Calculated properties

1. C4H6FN3Zn in I-42d, tetragonal: r2SCAN and r2SCAN+rVV10 high-frequency dielectric constant ε∞ 2.59, ε0 − ε∞ 1.59, refractive index 1.61, double refraction 0.012, optical reflectivity at photon energies below Eg 0.055, high-frequency polarizability α∞ 11.8 Å³ per formula unit
2. Se3SiTl2 in P-1, triclinic: HSE06 high-frequency dielectric constant ε∞ 7.28, refractive index 2.70, double refraction 0.276, optical reflectivity at photon energies below Eg 0.211, high-frequency polarizability α∞ 27.7 Å³ per formula unit
3. hexagonal BN: HSE06 high-frequency dielectric constant ε∞ 3.77, refractive index 1.94, double refraction 0.460, optical reflectivity at photon energies below Eg 0.103, high-frequency polarizability α∞ 2.03 Å³ per formula unit [measured: electronic permittivity = 4.95 (hexagonal (hBN), in the basal plane, optical measurements), refractive index = 1.8 (hexagonal (graphite-like), 300 K, infrared), size of the birefringence = 0.9 (hexagonal layered (hBN), single crystal, at 250 nm, optically negative, imaging spectroscopic ellipsometry)]
4. Ag2RuF6 in C2/m: r2SCAN and HSE06 (remark: has imaginary modes) high-frequency dielectric constant ε∞ 3.03, ε0 − ε∞ 3.33, refractive index 1.74, double refraction 0.022, optical reflectivity at photon energies below Eg 0.073, high-frequency polarizability α∞ 12.8 Å³ per formula unit
5. ClMg2O4P in Pna21, orthorhombic: r²SCAN high-frequency dielectric constant ε∞ 2.64, ε0 − ε∞ 4.23, refractive index 1.62, double refraction 0.014, optical reflectivity at photon energies below Eg 0.057, high-frequency polarizability α∞ 8.79 Å³ per formula unit
6. Ba2GaO6Sb in Fm-3m, cubic: r²SCAN high-frequency dielectric constant ε∞ 4.56, ε0 − ε∞ 14.0, refractive index 2.13, double refraction 0.000, optical reflectivity at photon energies below Eg 0.131, high-frequency polarizability α∞ 16.9 Å³ per formula unit
7. BaSb2Xe5F22 in Fmmm: HSE06 high-frequency dielectric constant ε∞ 2.21, refractive index 1.49, double refraction 0.117, optical reflectivity at photon energies below Eg 0.038, high-frequency polarizability α∞ 39.7 Å³ per formula unit
8. CaMgF4 (calcium magnesium fluoride) in Cmc21, orthorhombic: r²SCAN high-frequency dielectric constant ε∞ 2.09
9. Ba3ZnNb2O9 (barium zinc niobium oxide) in P-3m1, trigonal: HSE06 high-frequency dielectric constant ε∞ 4.45, refractive index 2.11, double refraction 0.022, optical reflectivity at photon energies below Eg 0.127, high-frequency polarizability α∞ 26.3 Å³ per formula unit
10. Ba2LaRuO6 (barium lanthanum ruthenium oxide) in C2/m, monoclinic: r2SCAN and HSE06 high-frequency dielectric constant ε∞ 5.00, ε0 − ε∞ 23.3, refractive index 2.24, double refraction 0.012, optical reflectivity at photon energies below Eg 0.146, high-frequency polarizability α∞ 21.4 Å³ per formula unit
11. NiFeTa4O12 (nickel iron tantalum oxide) in Cmmm, orthorhombic: r2SCAN+U and HSE06 high-frequency dielectric constant ε∞ 4.84, ε0 − ε∞ 26.3, refractive index 2.20, double refraction 0.111, optical reflectivity at photon energies below Eg 0.141, high-frequency polarizability α∞ 27.7 Å³ per formula unit
12. CaMo2O4 in Fd-3m: PBEsol+U high-frequency dielectric constant ε∞ 4.48, ε0 − ε∞ 4.91, refractive index 2.12, double refraction 0.000, optical reflectivity at photon energies below Eg 0.128, high-frequency polarizability α∞ 12.1 Å³ per formula unit
13. La3N3O2Si in Fmm2, orthorhombic: HSE06 high-frequency dielectric constant ε∞ 5.85, refractive index 2.42, double refraction 0.024, optical reflectivity at photon energies below Eg 0.172, high-frequency polarizability α∞ 19.0 Å³ per formula unit
14. BiScO4 (bismuth scandium oxide) in P2/c, monoclinic: r²SCAN high-frequency dielectric constant ε∞ 5.42, ε0 − ε∞ 12.3, refractive index 2.33, double refraction 0.166, optical reflectivity at photon energies below Eg 0.159, high-frequency polarizability α∞ 10.8 Å³ per formula unit
15. Cu2HgSiSeS3 in Cm: r2SCANh high-frequency dielectric constant ε∞ 7.63, lowest zone-center optical phonon frequency 40 cm-1, ω_max(Γ) with LO–TO splitting 525 cm-1
16. ClNa3O4W in P4/nmm, tetragonal: HSE06 high-frequency dielectric constant ε∞ 2.49, refractive index 1.58, double refraction 0.001, optical reflectivity at photon energies below Eg 0.050, high-frequency polarizability α∞ 11.7 Å³ per formula unit
17. InGa2N3 (indium gallium nitride) in Cc, monoclinic: HSE06 high-frequency dielectric constant ε∞ 5.82, refractive index 2.41, double refraction 0.014, optical reflectivity at photon energies below Eg 0.171, high-frequency polarizability α∞ 11.2 Å³ per formula unit [measured: InGa2N3 (alloy, P63mc): electronic permittivity = 5.48 (film, NIR-UV spectroscopic ellipsometry)]
18. SiPN3 in P21: HSE06 high-frequency dielectric constant ε∞ 3.84, refractive index 1.96, double refraction 0.114, optical reflectivity at photon energies below Eg 0.105, high-frequency polarizability α∞ 6.50 Å³ per formula unit
19. Cl6Rb2Se in Fm-3m, cubic: HSE06 high-frequency dielectric constant ε∞ 3.46, refractive index 1.86, double refraction 0.000, optical reflectivity at photon energies below Eg 0.090, high-frequency polarizability α∞ 26.3 Å³ per formula unit
20. MnO6SnTe in P321, trigonal: r2SCAN+U and HSE06 high-frequency dielectric constant ε∞ 3.82, ε0 − ε∞ 6.97, refractive index 1.95, double refraction 0.077, optical reflectivity at photon energies below Eg 0.104, high-frequency polarizability α∞ 12.5 Å³ per formula unit
21. Rb2Cr2O7 (rubidium chromium oxide) in C2/c, monoclinic: r²SCAN high-frequency dielectric constant ε∞ 2.76, ε0 − ε∞ 3.48, refractive index 1.66, double refraction 0.093, optical reflectivity at photon energies below Eg 0.062, high-frequency polarizability α∞ 17.3 Å³ per formula unit [measured: Rb2Cr2O7 (phase not stated): refractive index = 1.712 (at 589 nm, least principal value)]
22. Ag2HgS3SeSi in Cm, monoclinic: HSE06 high-frequency dielectric constant ε∞ 6.44, refractive index 2.54, double refraction 0.139, optical reflectivity at photon energies below Eg 0.189, high-frequency polarizability α∞ 28.5 Å³ per formula unit
23. P2SiSr in I-42d, tetragonal: HSE06 high-frequency dielectric constant ε∞ 8.18, refractive index 2.86, double refraction 0.204, optical reflectivity at photon energies below Eg 0.232, high-frequency polarizability α∞ 15.5 Å³ per formula unit
24. Ag3C6CoN6 in P-31m, trigonal: HSE06 high-frequency dielectric constant ε∞ 3.01, refractive index 1.73, double refraction 0.118, optical reflectivity at photon energies below Eg 0.072, high-frequency polarizability α∞ 27.2 Å³ per formula unit
25. CaO2SSn in P4mm, tetragonal: r²SCAN high-frequency dielectric constant ε∞ 4.45, ε0 − ε∞ 5.60, refractive index 2.11, double refraction 0.171, optical reflectivity at photon energies below Eg 0.127, high-frequency polarizability α∞ 10.9 Å³ per formula unit
26. Be(H2PO2)2 in P41212: HSE06 high-frequency dielectric constant ε∞ 2.41, refractive index 1.55, double refraction 0.018, optical reflectivity at photon energies below Eg 0.047, high-frequency polarizability α∞ 9.06 Å³ per formula unit
27. La2Pd2O5 (lanthanum palladium oxide) in P42/m, tetragonal: r²SCAN high-frequency dielectric constant ε∞ 6.57, ε0 − ε∞ 11.0, refractive index 2.56, double refraction 0.425, optical reflectivity at photon energies below Eg 0.193, high-frequency polarizability α∞ 19.7 Å³ per formula unit
28. Sc3MoO6 (scandium molybdenum oxide) in R-3, rhombohedral: HSE06, on the structure from r2SCAN+U high-frequency dielectric constant ε∞ 4.36
29. Cd4SeTe3 in R3m, rhombohedral: r2SCAN and r2SCAN+rVV10 high-frequency dielectric constant ε∞ 7.38, ε0 − ε∞ 3.16, refractive index 2.72, double refraction 0.010, optical reflectivity at photon energies below Eg 0.213, high-frequency polarizability α∞ 42.8 Å³ per formula unit
30. Ba3PtO4 (barium platinum oxide) in I4/mmm, tetragonal: r²SCAN high-frequency dielectric constant ε∞ 5.02, refractive index 2.24, double refraction 0.209, optical reflectivity at photon energies below Eg 0.147, high-frequency polarizability α∞ 19.9 Å³ per formula unit, largest ωLO among the polar modes 609 cm-1
31. AlBO4Pb in Pnma, orthorhombic: r²SCAN high-frequency dielectric constant ε∞ 3.95, ε0 − ε∞ 7.96, refractive index 1.99, double refraction 0.110, optical reflectivity at photon energies below Eg 0.109, high-frequency polarizability α∞ 9.62 Å³ per formula unit
32. BaLa2Sc2O7 (barium lanthanum scandium oxide) in P42/mnm, tetragonal: r²SCAN high-frequency dielectric constant ε∞ 4.43, ε0 − ε∞ 20.5, refractive index 2.10, double refraction 0.003, optical reflectivity at photon energies below Eg 0.127, high-frequency polarizability α∞ 22.3 Å³ per formula unit